formula & space group & case & experiment & method & remark & result \\
\hline
half-Heusler TaRuSb & - & - & - & HSE & - & calculated smallest direct gap 2.59 eV \\
Li$_{2}$Ge$_{2}$NbB$_{3}$O$_{12}$ & No. 82 & - & - & r²SCAN & - & mass per unit volume 3.56 g/cm^3; E$_{hull}$ (compound itself excluded from the hull) 63 meV atom⁻¹; cohesive energy E$_{c}$ 5.86 eV/atom \\
CsLi2Ba2CaF9 & P63/mmc & - & - & r²SCAN & - & E$_{form}$ -3.69 eV/atom \\
MgBeAs & No. 129 & - & - & r²SCAN & - & E$_{form}$ -0.14 eV/atom \\
NaTiO(PO$_{4}$) & No. 9 & - & - & r2SCAN+rVV10 with independent particles and HSE06's gap, where absorption reaches 1 per μm & by direct transitions alone, 0.03 eV above the indirect gap & photon energy at which the absorption coefficient reaches 1 μm⁻¹ 4.85 eV \\
ScInN2 & P-4m2 & - & - & GGA-PBE & - & θ$_{D}$ from the mean sound velocity 400.6 K \\
NaCaP & No. 189 & - & - & r2SCANh & - & average volume per atom 22.6 Å^3/atom \\
PbZnSe2 & P-4m2 & - & - & GGA-PBEsol & - & lowest optical phonon frequency at Γ (imaginary shown as negative) 36.35 cm^-1 \\
GaF$_{3}$ & No. 167 & - & volume = 11.77 Å³/atom (293 K, diffraction) & GGA-PBEsol & - & average volume per atom 11.7 Å^3/atom \\
D03 Fe$_{3}$Ga & - & - & ordered moment = 1.7 μB (for Fe) & GGA-PBE & - & largest site-resolved magnetic moment 2.43 Bohr magnetons; saturation magnetic polarisation J$_{s}$ 1.51 T; abs((N_↑ − N_↓)/(N_↑ + N_↓)) at E$_{F}$ 35 %; energy gain of the FM state over the most stable alternative spin configuration 63 meV per magnetic atom \\
Li$_{2}$IrSn & No. 216 & - & - & r²SCAN & - & mass per unit volume 8.89 g/cm^3; E$_{hull}$ (compound itself excluded from the hull) -24 meV atom⁻¹; cohesive energy E$_{c}$ 3.81 eV/atom; DOS(E$_{F}$) 0.37 per eV per atom \\
Ge$_{2}$Sb$_{4}$SeTe$_{7}$ & No. 8 & sheet, 1 layer thick & - & DFT-LDA & - & cleavage energy 0.35 J/m² \\